1. Zr3Se4Te2 [P-3m1, #164]: BEEF-vdW ΔE_f -1.18 eV per atom
2. C11H6ClO3P [P-1]: r2SCAN+rVV10 electron effective mass along a direction 2° from [1−10] 4.1 m_0, electron effective mass at 8° from the normal to the ab plane 8.1 m_0, electron effective mass along a direction 15° from [110] 37 m_0
3. Ti5In4Ge [P4/mmm]: HSE06 computed band-gap energy 0.00 eV
4. Na5Pr4Si4O16F [I-4, #82], H_{i}: HSE06 (remark: 4f levels left out) transition level ε(+1/−1) measured from the VBM 4.19 eV, transition level ε(+1/−1) measured down from the CBM 2.05 eV
5. Y3InO6 [R-3, #148]: HSE06 computed E_g (direct) 5.37 eV, computed band gap with SOC 5.19 eV [expt.: Y1.5In0.5O3 (alloy, Ia-3): band gap = 4.7 eV (film, UV-vis transmission)]
6. Cu5Zn4Te3O18 [C2/c]: r2SCAN+U absolute value of the spin moment μ_S at the Cu site (SOC included) 0.71 Bohr magnetons
7. RuXeF7 [P21/c, #14]: r2SCAN+rVV10 Ru–F nearest-neighbor distance 1.83 Å, Xe–F nearest-neighbor distance 1.92 Å
8. SrAgP [P63/mmc, #194], V_{Ag}: r2SCAN with HSE06 band edges transition level ε(0/−1) measured from the VBM 0.01 eV, transition level ε(0/−1) measured down from the CBM 0.88 eV